At the r2SCAN meta-GGA level, TaTi₂ (P6/mmm) shows an absorptive part of the interband relative permittivity at 0.5 eV of 71, an absorptive part of the interband relative permittivity at 0.75 eV of 44, an absorptive part of the interband relative permittivity at 1 eV of 40, an absorptive part of the interband relative permittivity at 1.25 eV of 27, an absorptive part of the interband relative permittivity at 1.5 eV of 23 and an absorptive part of the interband relative permittivity at 2 eV of 32.
At the r2SCAN meta-GGA level, Cd₂PbF₈ (I4̄2m) shows a closest Pb–F contact distance of 2.07 Å and a closest Cd–F contact distance of 2.17 Å.
At the r2SCAN with HSE06 band edges level, Be vacancy in zinc-blende BeS (F-43m) shows a zero-phonon line for electron capture in charge state -1 of 1.93 eV, a relaxation energy E_rel (electron capture, initial charge -1) of 0.39 eV, an average vibrational quantum for electron capture by a centre of charge -1 of 68 meV, a lower bound on the electron–phonon coupling strength (Huang–Rhys S) for electron capture at defect charge -1 of 5.7, a classical electron capture barrier for charge state -1 of 1.53 eV and a PL peak position for radiative electron capture by the -1 charge state of 1.54 eV.
At the r2SCAN meta-GGA level, CuDy₃GeS₇ (P6₃) shows a largest longitudinal component of the piezoelectric stress tensor in any direction of 1.77 C/m2, a largest longitudinal piezoelectric modulus d of 65.2 pC/N, a maximum shear piezoelectric charge constant of 68.8 pC/N, an absolute value of the hydrostatic piezoelectric charge coefficient of 20.0 pC/N, a largest longitudinal piezoelectric voltage constant of 238 mV m/N and a (k_t²)_max of 24.9 %.
At the DD-RSH-CAM level, zincblende magnesium telluride shows a calculated Eg (DD-RSH-CAM) of 4.09 eV. As measured, MgTe (F-43m) has a band gap of 3.5 eV (quoted in the Experimental column of Table 1).
According to r2SCAN meta-GGA, InZn₂Pt₂RhY₃ (Amm2) has a G-modulus of 31.4 GPa, an E-modulus of 85.9 GPa, a Poisson's ratio of 0.37, a density ρ of 9.25 g cm⁻³, a bulk modulus of 108 GPa and a universal elastic anisotropy index of 0.62.
According to r2SCAN meta-GGA, Ag₆La₅Ba (Cmmm) has an occupation n_5p per Ba atom of 5.9, a normalized first moment of the occupied Ba 5p projected density of states about EF of -14.03 eV, an occupation n_5d per La atom of 2.3, a normalized first moment of the occupied La 5d projected density of states about EF of -1.68 eV, an occupation n_4f per La atom of 0.1 and a normalized first moment of the occupied La 4f projected density of states about EF of -1.50 eV.
At the r2SCAN+U level, V₂Cu₅O₈ (P4̄) shows a cell volume per atom of 12.2 Å3/atom.
According to HSE06 + SOC, ZnS0.0625Se0.9375/Zn0.375Cd0.625S on ZnSe(001) has a band offset CBM(second layer) − CBM(first layer) of -0.519 eV, a band offset VBM(first layer) − VBM(second layer) of 0.604 eV, a calculated bandgap of the first layer of 2.345 eV and a calculated bandgap of the second layer of 2.429 eV.
According to r2SCAN meta-GGA, Lu2SiO5 (P21/c) has a hole mass parallel to the c-axis of 2.2 m_e and an effective mass of holes in the b direction of 2.3 m_e.
According to r2SCAN+rVV10, the F4̄3m InAs(100)/F4̄3m InP(100) heterointerface, fit 2 has a band offset VBM(film) − VBM(substrate) of 0.32 eV.
At the r2SCAN meta-GGA level, Ta4Ir5Ga (Pmmm) shows a DOS at the Fermi level (SOC included) of 0.67 per eV per atom.
According to r2SCAN+U, MoTiSr₃O₇ (Imm2) has a zz component of the Ti electric-field-gradient tensor in its principal axis system of 2.32 ×10²¹ V/m², a Ti-site field-gradient asymmetry parameter of 0.75, a modulus of the titanium nuclear quadrupole coupling e²Qq/h of 13.9 MHz, a position of the highest-frequency peak in the titanium NQR spectrum of 2.80 MHz, a zz component of the Mo electric-field-gradient tensor in its principal axis system of -4.24 ×10²¹ V/m² and a Mo-site field-gradient asymmetry parameter of 0.81.
According to r2SCAN+rVV10, Cs₃SiS₃ (C2/m) has a splitting of the top two valence bands of 0.38 eV.
At the r2SCAN meta-GGA level, Fe₃LiNa₂O₆ (C2/m) shows an E_form of -1.76 eV/atom.
According to r2SCAN meta-GGA, Cu₂Se₃S (Pm) has an absorptive part of the interband relative permittivity at 0.5 eV of 17, an absorptive part of the interband relative permittivity at 0.75 eV of 17, an absorptive part of the interband relative permittivity at 1 eV of 11, an absorptive part of the interband relative permittivity at 1.25 eV of 6.1, an absorptive part of the interband relative permittivity at 1.5 eV of 4.2 and an absorptive part of the interband relative permittivity at 2 eV of 3.9.